First-principles data

Within PBEsol, zircon-type hafnium silicate (uniaxially strained by +1% along [001]) is found to have a minimum optical phonon frequency ω_min at the Γ point (imaginary modes negative) of 138.1 1/cm.
Fm3̄m hafnium carbide (100) on top of Pmc2₁ AlGaN₂ (100) [wurtzite (11-20)], lattice match 2 was studied in r²SCAN+rVV10 with HSE06 band edges (remark: this method failed a lab check: a barrier's change between two metals on one substrate), where its n-type SBH equals 2.17 eV and its p-type SBH equals 2.22 eV.
Within r2SCAN, SrAu2Ge in Cmcm is found to have a ΔHf of -0.55 eV atom⁻¹.
Within TPSS, FeZn₆Ga₆ in C2/m, no. 12 (remark: doubtful: it includes the strain energy of another functional's geometry) is found to have a ΔHf of -0.02 eV atom⁻¹.
Within r2SCAN, ZnGaAlSe₄ in I4̄, no. 82 (T = 300 K) is found to have a lattice thermal conductivity of 9.2 W/m-K, a lattice thermal conductivity κ_pure of isotopically pure material of 9.5 W/m-K, a lattice thermal conductivity κL for 100 nm grains of 4.5 W/m-K, a lattice component of thermal diffusivity of 5.8 mm²/s, a CV of 1.60 MJ/(m³ K) and a Cv-weighted anharmonic phonon linewidth as % of frequency of 0.73.
Within r2SCAN, CuScTeO6 in P42nm is found to have a number of electrons in occupied 5p states per Te atom of 1.2, a mean energy of the filled tellurium 5p states measured from the valence band edge of -5.72 eV, a number of electrons in occupied 2p states per O atom of 5.0 and a mean energy of the filled oxygen 2p states measured from the valence band edge of -2.74 eV.
Within HISS+SOC, a 2D sheet of MgSn₂O₃ in Pmm2, no. 25 (1L nanosheet) (remark: doubtful) is found to have an E_vac − E_CBM of 1.43 eV.
Within HSE06, the (112) surface of Ag2ZnSiTe4 in I-4 (ending in Te over Ag2ZnSi, from the bulk band edges) is found to have a surface IP of 6.23 eV.
Within PBEsol, NaNCO in R3m, no. 160 is found to have a ΔHf of -0.97 eV atom⁻¹. Measurements on it find a formation enthalpy of -405 kJ/mol (298.15 K, critically evaluated thermochemical data).
Within r2SCAN, CeZnGe in P6₃/mmc, no. 194 is found to have a plasma frequency ωp of 1.32 eV, a r.m.s. Fermi speed of 2.54 ×10⁵ m/s, a resistivity–mean free path product (ρλ) of 75.4 ×10⁻¹⁶ Ω m², a minimum plasma frequency of 0.62 eV, a ħω_p (max) of 1.55 eV and a ρλ along the most favorable axis of 54.2 ×10⁻¹⁶ Ω m².
CaYAgSe₂S in Cmcm, no. 63 was studied in r2SCAN, where its pressure derivative of the band gap equals -28.7 meV/GPa, its theoretical dE_g/d ln V equals 1.58 eV, its theoretical rate of change of the minimum vertical gap with the natural logarithm of volume equals 1.08 eV and its hydrostatic bulk modulus equals 54.9 GPa.
C₈H₁₀BLiO₁₀ in P1̄, no. 2 was studied in r²SCAN with spin–orbit coupling, where its energy separation of the spin-split valence bands equals 0.00 meV, its spin-splitting parameter α of the valence band equals 0.00 eV Å, its spin-splitting energy ΔE (CB) equals 0.00 meV and its CB spin-splitting coefficient α equals 0.00 eV Å.
Ac(NO₃)₂Br in C2/c, no. 15 was studied in r2SCAN, where its theoretical band gap Eg equals 3.37 eV.
KMnPuTe₃ in P2₁/m, no. 11 was studied in r²SCAN+rVV10, where its theoretical minimum direct band gap equals 0.73 eV.
Within LDA, the (100) surface of YHOSe in P21/m (20.6 Å film) is found to have an E_vac − E_CBM of 3.34 eV.
C₂₂H₂₄N₂O₆ in P1̄, no. 2 was studied in HSE06, where its theoretical minimum direct band gap equals 2.64 eV and its theoretical band gap in the presence of spin-orbit coupling equals 2.26 eV.
Within HSE06 with spin–orbit coupling, electrons in CuAl3P2Se2 in P-4m2 is found to have a S at carrier concentration 1e+18 cm⁻³ and T = 900 K of -616 μV/K, a S at carrier concentration 1e+19 cm⁻³ and T = 900 K of -418 μV/K, a S at carrier concentration 1e+20 cm⁻³ and T = 900 K of -228 μV/K and a S at carrier concentration 1e+21 cm⁻³ and T = 900 K of -81 μV/K.
BaPdNp₂S₄ in Cmcm, no. 63 was studied in r2SCAN, where its electron effective mass me* along the b direction equals 0.58 m_0, its conduction-band effective mass along a equals 0.74 m_0 and its effective electron mass in the c direction equals 3.9 m_0.
A substitutional Mo impurity at the Sb site in LiSbF₆ (lithium hexafluoroantimonate) in R3̄, no. 148 (under the most favorable growth conditions for the defect) was studied in r²SCAN with HSE06 band edges, where its defect formation energy at the valence band maximum (q = +1) equals -4.15 eV and its defect formation energy at the valence band maximum (q = -1) equals 6.95 eV.
Within r2SCAN, Ca₄PdAg₃ in P4/mmm, no. 123 is found to have an average Bader volume of Ca of 14.7 Å³, an average Bader volume of Pd of 32.1 Å³ and an average Bader volume of Ag of 34.0 Å³.
fibrous red P in P-1 was studied in r²SCAN+rVV10, where its average Bader volume of P equals 22.1 Å³.
Within r²SCAN+rVV10, Cs3Tl2Br5Cl2 in I4/mmm is found to have a D(EF) with spin-orbit interaction of 0.17 per eV per atom.
La₂IrPd in P2₁/m, no. 11 was studied in r2SCAN, where its bulk elastic modulus equals 80 GPa.
Within r2SCAN, BaSr₂Au₄ in Immm, no. 71 is found to have a shear modulus μ of 19.6 GPa, a modulus of elasticity of 51.5 GPa, a Poisson coefficient of 0.31, a mass per unit volume of 8.96 g/cm^3, a hydrostatic bulk modulus of 45.5 GPa and an A^U of 0.33.
TiO2(B) in C2/m (+1% uniaxial strain along [010]) was studied in r2SCAN, where its average volume per atom equals 11.9 A^3/atom. When unstrained TiO2 (P42/mnm) is measured, the volume is 10.39 Å³/atom (diffraction).
Within HSE06, Rb₂Tl₃InCl₆ in C2/m, no. 12 is found to have a theoretical minimum direct band gap of 3.23 eV, a theoretical band gap in the presence of spin-orbit coupling of 3.07 eV and a theoretical lowest direct energy gap with spin–orbit effects of 3.10 eV.
LaCoRhSi₂ in I4̄m2, no. 119 was studied in r2SCAN, where its magnitude of e²qQ/h at the Co site equals 14.1 MHz, its highest nuclear quadrupole resonance frequency of cobalt equals 3.02 MHz, its EFG tensor eigenvalue Vzz for Rh equals -1.75 ×10²¹ V/m², its EFG asymmetry (Rh) equals 0.07, its EFG tensor eigenvalue Vzz for Si equals 2.90 ×10²¹ V/m² and its EFG asymmetry (Si) equals 0.39.
Within HSE06 with spin–orbit coupling, chalcopyrite copper gallium diselenide is found to have a thermoelectric power of the undoped crystal at 900 K of -490 μV/K.
ScPO₄ (scandium phosphate) in P6₄22, no. 181 was studied in r2SCAN, where its ΔHf equals -3.01 eV atom⁻¹.
Within r2SCAN, NiCuAu in Cmcm, no. 63 is found to have a magnitude of e²qQ/h at the Cu site of 5.30 MHz and a highest nuclear quadrupole resonance frequency of copper of 2.77 MHz.
Pm on Cu's site in Cu3VTe3S in R3m was studied in r²SCAN with HSE06 band edges (remark: further charges may be stable), where its number of unpaired non-4f electrons (q = +2) equals 0.00 and its number of unpaired non-4f electrons (q = +1) equals 1.
Within HSE06 with independent particles, at long wavelengths, NaGaO2 in R-3m (wavelength: 589) is found to have a n(0) (HSE06, IPA) of 1.75 and a HSE06 independent-particle birefringence in the long-wavelength limit of 0.064.